Computed values

DFT (PBEsol) run on CaCu5-type Cu5Y finished: elastic constant C33 = 216.7 GPa, elastic constant C44 = 50.91 GPa, Poisson's ratio (Hill average) = 0.323, longitudinal speed of sound in a polycrystal = 4.963 km/s, transverse speed of sound in a polycrystal = 2.538 km/s, elastic Debye temperature = 348.7 K
DFT-LDA run on cubic BP, uniaxial strain ∥ [111]: +1% finished: calculated smallest direct gap = 3.297 eV [experiment: BP (F-43m): smallest direct gap = 4.25 eV (film, photo- and electroreflectance)]
DFT (PBEsol) run on ZnSiN2 (space group P3m1, No. 156) finished: volume = 10.5 Å³/atom
DFT (PBEsol) run on Zr2CN (space group R-3m, No. 166) finished: phonon-limited resistivity at 300 K along the best direction = 11.59 μΩ cm, ratio of the highest to the lowest resistivity by direction = 1.01, phonon-limited resistivity at 77 K by Ziman's formula = 0.69 μΩ cm, rise of the phonon-limited resistivity with temperature at 300 K = 0.48 % per K, Drude lifetime of the electrons at 300 K = 10.0 fs, plasma energy in PBEsol = 6.49 eV